Simulation summary

CsMnAs (P4/nmm) / r2SCAN+rVV10 / V/N 28 Å3/atom
CoB (Cmcm) / r2SCAN / theoretical density 7.59 g/cm³ / ΔE vs. competing phases 20 meV/atom / cohesive energy (E_coh) 5.73 eV atom⁻¹ / electronic density of states at the Fermi level N(EF) 0.31 per eV per atom; vs observed: CoB (orthorhombic, Pnma): density = 7.32 g/cm³
KSc(SO4)2 (No. 164) / PBE0 / V/N 16 Å3/atom
Na2SrO2 (No. 164) / r2SCAN / theoretical density 3.66 g/cm³ / ΔE vs. competing phases 16 meV/atom / cohesive energy (E_coh) 3.91 eV atom⁻¹
Y2Mn7O10 (No. 6) / r2SCAN+U / calculated bandgap 1.2 eV
NaSbSe2 (No. 15) / r2SCAN / m*_DOS,e 1.27 m_e / lightest principal electron mass 0.20 m_e / maximum directional electron effective mass 4.70 m_e / splitting between the lowest and next conduction bands at the conduction band minimum 0.14 eV / hole density-of-states effective mass 0.40 m_e / smallest principal effective mass of holes 0.26 m_e
Hg3SiTe (No. 47) / LDA (remark: without LO-TO splitting) / highest phonon wavenumber at q = 0 (without LO–TO splitting) 274 cm^-1
Eu2PaO4Cl (No. 123) / HSE06 / formation energy -3.3 eV atom⁻¹
RbSnP (No. 186) / HSE06 / calculated bandgap 1.3 eV
ordered AlAs0.75Sb0.25 (No. 121) / PBEsol / V/N 24 Å3/atom
Li3PtSi (R3m) / PBE / magnetic moment 0.0 μ_B/atom
3R-CuRhO2, (0001) plane strained biaxially by +1.6% / PBEsol / V/N 12 Å3/atom; vs observed: unstrained CuRhO2 (R-3m): volume = 11.71 Å³/atom (diffraction)
TiCoRuGa (F-43m) / r2SCAN / theoretical density 8.88 g/cm³ / ΔE vs. competing phases -15 meV/atom / cohesive energy (E_coh) 5.24 eV atom⁻¹ / electronic density of states at the Fermi level N(EF) 0.06 per eV per atom
4H-tin(IV) sulfide (No. 186), isolated sheet, 4-layer stack / PBE+D3 / cleavage energy 0.3 J m-2
Ba3SrN2F2 (No. 8) / r2SCAN / theoretical density 5.37 g/cm³ / ΔE vs. competing phases 4 meV/atom / cohesive energy (E_coh) 4.39 eV atom⁻¹
PtGa4 (P4/mmm) / r2SCAN / magnetic moment 0.0 μ_B/atom
Ru2CuAl (No. 25) / MACE-MPA-0 (machine-learned potential) / G_Hill 75.59 GPa / E_VRH 202.2 GPa / νH 0.337 / vL (polycrystal) 5.866 km/s / aggregate shear-wave velocity VS 2.906 km/s / ΘD (elastic) 407.1 K
calcium dichloride(111) surface (No. 225), film 7.6 angstroms in thickness / PBE / surface electron affinity 2.3 eV
NbAsP (Cm) / PBEsol / average distance between As and its 6 nearest neighbours 2.672 Å / average distance between P and its 6 nearest neighbours 2.644 Å
MgIr5Zn2B2 (No. 127) / r2SCAN / calculated bandgap 0.0 eV
ZrTaC2 (No. 123), (1,1) superlattice / rev-vdW-DF2 / V/N 12 Å3/atom
VNiPt7 (No. 149) / r2SCAN / magnetic moment 0.1 μ_B/atom
ordered YAs0.25P0.75 (No. 221) / PBEsol / theoretical density 4.844 g/cm³ / average nearest-neighbor distance 2.820 Å / lattice parameter a 5.640 Å / average distance between As and its 6 nearest neighbours 2.820 Å / average distance between P and its 6 nearest neighbours 2.820 Å
CaYPdSi2 (I4mm) / the learned potential PET-MAD, at its own relaxed structure and not DFT's / equilibrium volume predicted by a machine-learned interatomic potential 21.52 Å3/atom / MLFF-predicted E_form after MLFF relaxation -0.425 eV atom⁻¹ / ΔE_MLIP vs. competing phases (all phases MLIP-relaxed) 458 meV/atom
CsCuO (Cmcm) / r2SCAN / calculated min. direct gap 1.36 eV
Be2Al2O5 (No. 20) / r2SCAN / theoretical density 3.53 g/cm³ / ΔE vs. competing phases 150 meV/atom / cohesive energy (E_coh) 6.25 eV atom⁻¹
Ca2CoFeO6 (P21/c) / r2SCAN+U / V/N 11 Å3/atom
hexagonal caesium cadmium bromide(10-10) surface, film 20.5 angstroms in thickness / PBE / surface energy per unit area 0.1 J m-2
Al2BP3 (No. 156), (0001) plane strained biaxially by -2.4% / PBEsol / lattice parameter a 3.547 Å / c-axis lattice parameter 9.235 Å / theoretical density 2.602 g/cm³ / average nearest-neighbor distance 2.147 Å / shortest center-to-vertex distance in the B coordination polyhedron 1.966 Å / maximum first-shell B–neighbour separation r_max 2.135 Å
B4 magnesium sulphide, gap: HSE06, wavelength: 589, thickness: 500 / an independent-particle absorption spectrum (r2SCAN, shifted to HSE06's gap) / calculated absorption onset offset E_onset − Eg 0.09 eV / polarization anisotropy of the absorption onset 0.11 eV / absorption coefficient at 589 nm 0.00 per μm / theoretical maximum solar cell efficiency for a film 500 nm thick 0.0 % / index of refraction n for 589 nm light 2.02 / optical birefringence at 589 nm 0.017; vs observed: MgS (Fm-3m): refractive index = 2.271 (at 589 nm, 298 K)
Pb2ZnF6 (No. 14) / r2SCAN / theoretical density 7.86 g/cm³ / ΔE vs. competing phases -10 meV/atom / cohesive energy (E_coh) 3.95 eV atom⁻¹
antifluorite disodium selenide, (111) plane strained biaxially by +1% / r2SCAN / energy relative to the unstrained structure 0.288 meV/atom / average in-plane normal stress (+ tensile, − compressive) 0.404 GPa